{"formula": "trigonal FeCo7Pd4", "sg": "P3m1", "xc": "PBEsol", "formation enthalpy [eV per atom]": 0.10}
{"formula": "rhombohedral CsRb2YI6", "sg": "R3", "xc": "PBEsol", "formation enthalpy [eV per atom]": -1.66}
{"formula": "MgNi2In2", "sg": "Pmmn", "xc": "r²SCAN", "formation enthalpy [eV per atom]": -0.18}
{"formula": "cubic Laves phase HfCo2", "xc": "OFR2", "formation enthalpy [eV per atom]": -0.37, "experiment": "formation enthalpy -118 kJ/mol (by direct synthesis calorimetry)"}
{"formula": "Hf5ZrFeAs2", "sg": "Amm2", "xc": "PET-OMat-S (machine-learned potential)", "formation enthalpy [eV per atom]": -0.61}
{"formula": "monoclinic Zr3Ni7As4", "sg": "C2/m", "xc": "r²SCAN", "formation enthalpy [eV per atom]": -0.72}
{"formula": "tetragonal La2MoO6", "sg": "I-42m", "xc": "r²SCAN", "formation enthalpy [eV per atom]": -3.10}
{"formula": "KFe10GaGe2As2", "sg": "Pm", "xc": "r²SCAN", "formation enthalpy [eV per atom]": -0.06}
{"formula": "orthorhombic PdPt6Ni5", "sg": "Immm", "xc": "N12", "remark": "doubtful: it includes the strain energy of another functional's geometry", "formation enthalpy [eV per atom]": -0.08}
{"formula": "L12 PdCu3", "xc": "PBEsol", "formation enthalpy [eV per atom]": -0.10}
{"formula": "orthorhombic MnAsO4", "sg": "Cmmm", "xc": "r²SCAN+U", "formation enthalpy [eV per atom]": -1.67}
{"formula": "monoclinic C12H4F6", "sg": "C2/c", "xc": "r²SCAN+rVV10", "formation enthalpy [eV per atom]": -0.55}